Formula & Symmetry & Method & Result & lab value \\
\hline
Y$_{3}$Mg$_{3}$N & Fd$\bar{3}$m & r²SCAN & energy above hull 61 meV/atom; cohesive energy 3.76 eV/atom; states at Fermi level 0.49 per eV per atom; unenhanced Sommerfeld coefficient 8.12 mJ/(mol K²); density 3.73 g/cm³ & - \\
LaNi$_{4}$Ga$_{6}$ & P$\bar{6}$m2 & r²SCAN & energy above hull 51 meV/atom; cohesive energy 4.08 eV/atom; states at Fermi level 0.49 per eV per atom; unenhanced Sommerfeld coefficient 12.6 mJ/(mol K²); density 7.97 g/cm³ & - \\
Ni$_{2}$Pd$_{5}$Cu & I4/mmm & r²SCAN & energy above hull 93 meV/atom; cohesive energy 4.17 eV/atom; states at Fermi level 0.71 per eV per atom; unenhanced Sommerfeld coefficient 13.44 mJ/(mol K²); density 10.75 g/cm³ & - \\
Y$_{2}$Au$_{3}$Al$_{4}$Ge & P$\bar{4}$m2 & r²SCAN & energy above hull 34 meV/atom; cohesive energy 4.38 eV/atom; states at Fermi level 0.34 per eV per atom; unenhanced Sommerfeld coefficient 8.0 mJ/(mol K²); density 8.13 g/cm³; formation energy with spin-orbit coupling -0.737 eV/atom & - \\
Sc$_{4}$FePd & C2/c & r²SCAN & energy above hull 97 meV/atom; cohesive energy 4.42 eV/atom; states at Fermi level 0.70 per eV per atom; unenhanced Sommerfeld coefficient 9.90 mJ/(mol K²); density 4.65 g/cm³ & - \\
BaCaGa$_{2}$Si$_{2}$ & P6$_{3}$/mmc & r²SCAN & energy above hull 1 meV/atom; cohesive energy 3.73 eV/atom; states at Fermi level 0.47 per eV per atom; unenhanced Sommerfeld coefficient 6.60 mJ/(mol K²); density 4.31 g/cm³ & - \\
Fe2Pd6Ga & Fmmm & r²SCAN & energy above hull 25 meV/atom; cohesive energy 4.38 eV/atom; states at Fermi level 0.49 per eV per atom; unenhanced Sommerfeld coefficient 10.35 mJ/(mol K²); density 10.51 g/cm³ & - \\
Zr$_{5}$FeBi$_{2}$ & Pbam & r²SCAN & energy above hull 90 meV/atom; cohesive energy 4.98 eV/atom; states at Fermi level 0.59 per eV per atom; unenhanced Sommerfeld coefficient 11.12 mJ/(mol K²); density 8.54 g/cm³; formation energy with spin-orbit coupling -0.247 eV/atom & - \\
Mg$_{2}$Pd$_{2}$Pt$_{3}$ & C2/m & r²SCAN & energy above hull 51 meV/atom; cohesive energy 4.65 eV/atom; states at Fermi level 0.66 per eV per atom; unenhanced Sommerfeld coefficient 10.85 mJ/(mol K²); density 13.08 g/cm³; formation energy with spin-orbit coupling -0.541 eV/atom & - \\
Y$_{8}$GeP$_{3}$S$_{4}$ & R$\bar{3}$m & r²SCAN & energy above hull 7 meV/atom; cohesive energy 5.71 eV/atom; states at Fermi level 0.29 per eV per atom; unenhanced Sommerfeld coefficient 10.7 mJ/(mol K²); density 4.65 g/cm³ & - \\
Th$_{3}$Pt & Cmcm & r²SCAN & energy above hull 8 meV/atom; cohesive energy 6.53 eV/atom; states at Fermi level 1.05 per eV per atom; unenhanced Sommerfeld coefficient 9.84 mJ/(mol K²); density 12.81 g/cm³; formation energy with spin-orbit coupling -0.658 eV/atom & - \\
NbVCrMn & F$\bar{4}$3m & r²SCAN & energy above hull 127 meV/atom; cohesive energy 4.44 eV/atom; states at Fermi level 0.54 per eV per atom; unenhanced Sommerfeld coefficient 5.08 mJ/(mol K²); density 7.60 g/cm³ & - \\
Ba$_{3}$CaZn$_{4}$ & P4/mmm & r²SCAN & energy above hull 58 meV/atom; cohesive energy 1.93 eV/atom; states at Fermi level 0.77 per eV per atom; unenhanced Sommerfeld coefficient 14.48 mJ/(mol K²); density 4.73 g/cm³ & - \\
Ta$_{2}$RhAu & I4/mmm & r²SCAN & energy above hull 66 meV/atom; cohesive energy 6.47 eV/atom; states at Fermi level 0.60 per eV per atom; unenhanced Sommerfeld coefficient 5.64 mJ/(mol K²); density 16.88 g/cm³; formation energy with spin-orbit coupling -0.308 eV/atom & - \\
Fe3Rh & Fm-3m & r²SCAN & energy above hull 23 meV/atom; cohesive energy 5.00 eV/atom; states at Fermi level 0.28 per eV per atom; unenhanced Sommerfeld coefficient 2.68 mJ/(mol K²); density 8.92 g/cm³ & - \\
ScZr2NiCu2In3 & Amm2 & r²SCAN & energy above hull 20 meV/atom; cohesive energy 4.30 eV/atom; states at Fermi level 0.47 per eV per atom; unenhanced Sommerfeld coefficient 10.08 mJ/(mol K²); density 7.72 g/cm³ & - \\
HgSbP & P3m1 & r2SCAN+rVV10 & energy above hull 122 meV/atom; cohesive energy 2.24 eV/atom; states at Fermi level 0.26 per eV per atom; unenhanced Sommerfeld coefficient 1.83 mJ/(mol K²); density 8.17 g/cm³; formation energy with spin-orbit coupling 0.126 eV/atom & - \\
Hf$_{2}$Mn$_{12}$P$_{7}$ & P$\bar{6}$ & r²SCAN & energy above hull 13 meV/atom; cohesive energy 4.28 eV/atom; states at Fermi level 0.53 per eV per atom; unenhanced Sommerfeld coefficient 26.0 mJ/(mol K²); density 7.59 g/cm³; formation energy with spin-orbit coupling -0.696 eV/atom & - \\
NbCo$_{3}$Al$_{2}$ & P4/mmm & r²SCAN & energy above hull 101 meV/atom; cohesive energy 5.02 eV/atom; states at Fermi level 0.35 per eV per atom; unenhanced Sommerfeld coefficient 4.98 mJ/(mol K²); density 7.18 g/cm³ & - \\
Mg2Ni5GeB2 & P4/mbm & r²SCAN & energy above hull 45 meV/atom; cohesive energy 4.63 eV/atom; states at Fermi level 0.50 per eV per atom; unenhanced Sommerfeld coefficient 11.7 mJ/(mol K²); density 6.64 g/cm³ & - \\
Y$_{3}$PtAu$_{2}$ & P4/mmm & r²SCAN & energy above hull 58 meV/atom; cohesive energy 5.18 eV/atom; states at Fermi level 0.63 per eV per atom; unenhanced Sommerfeld coefficient 9.00 mJ/(mol K²); density 10.57 g/cm³; formation energy with spin-orbit coupling -1.041 eV/atom & - \\
Hf2Zr3In & Pmc21 & r²SCAN & energy above hull 85 meV/atom; cohesive energy 5.48 eV/atom; states at Fermi level 0.93 per eV per atom; unenhanced Sommerfeld coefficient 13.08 mJ/(mol K²); density 9.07 g/cm³; formation energy with spin-orbit coupling -0.117 eV/atom & - \\
ThCoGa & P-62m & r²SCAN & energy above hull 25 meV/atom; cohesive energy 4.95 eV/atom; states at Fermi level 0.66 per eV per atom; unenhanced Sommerfeld coefficient 4.68 mJ/(mol K²); density 10.77 g/cm³; formation energy with spin-orbit coupling -0.460 eV/atom & - \\
YZnGa & P$\bar{6}$m2 & r²SCAN & energy above hull 39 meV/atom; cohesive energy 3.45 eV/atom; states at Fermi level 0.56 per eV per atom; unenhanced Sommerfeld coefficient 3.99 mJ/(mol K²); density 6.18 g/cm³ & - \\
TiNi9Si2 & P4/mmm & r²SCAN & energy above hull 6 meV/atom; cohesive energy 5.10 eV/atom; states at Fermi level 0.40 per eV per atom; unenhanced Sommerfeld coefficient 11.4 mJ/(mol K²); density 8.16 g/cm³ & - \\
Ag$_{2}$GaBi & R$\bar{3}$m & r²SCAN & energy above hull 152 meV/atom; cohesive energy 2.58 eV/atom; states at Fermi level 0.35 per eV per atom; unenhanced Sommerfeld coefficient 3.36 mJ/(mol K²); density 9.47 g/cm³; formation energy with spin-orbit coupling 0.143 eV/atom & - \\
Sc$_{4}$Zn$_{3}$Si & R$\bar{3}$m & r²SCAN & energy above hull 59 meV/atom; cohesive energy 3.63 eV/atom; states at Fermi level 0.65 per eV per atom; unenhanced Sommerfeld coefficient 12.24 mJ/(mol K²); density 4.63 g/cm³ & - \\
Zr$_{13}$Rh$_{2}$ & P$\bar{1}$ & r²SCAN & energy above hull 42 meV/atom; cohesive energy 5.85 eV/atom; states at Fermi level 1.06 per eV per atom; unenhanced Sommerfeld coefficient 37.6 mJ/(mol K²); density 7.08 g/cm³ & - \\
L12 HfAl3 & Pm-3m & r²SCAN & energy above hull 30 meV/atom; cohesive energy 4.69 eV/atom; states at Fermi level 0.41 per eV per atom; unenhanced Sommerfeld coefficient 3.80 mJ/(mol K²); density 6.43 g/cm³; formation energy with spin-orbit coupling -0.408 eV/atom & HfAl3 (I4/mmm): density 6.31 g/cm³ (X-ray), formation enthalpy -148 kJ/mol (powder, 300 K, high-temperature direct drop calorimetry) \\
Ba2Rh2Sb & C2/c & r2SCAN+rVV10 & energy above hull 78 meV/atom; cohesive energy 4.41 eV/atom; states at Fermi level 0.20 per eV per atom; unenhanced Sommerfeld coefficient 2.30 mJ/(mol K²); density 7.71 g/cm³; formation energy with spin-orbit coupling -0.626 eV/atom & - \\
Li2Ba3NpO6 & C2/m & r²SCAN & energy above hull 112 meV/atom; cohesive energy 5.29 eV/atom; states at Fermi level 0.06 per eV per atom; unenhanced Sommerfeld coefficient 1.7 mJ/(mol K²); density 5.69 g/cm³; formation energy with spin-orbit coupling -2.748 eV/atom & - \\
Ti$_{3}$NbIn$_{2}$N$_{2}$ & P3m1 & r²SCAN & energy above hull 36 meV/atom; cohesive energy 5.45 eV/atom; states at Fermi level 0.54 per eV per atom; unenhanced Sommerfeld coefficient 10.16 mJ/(mol K²); density 7.04 g/cm³ & - \\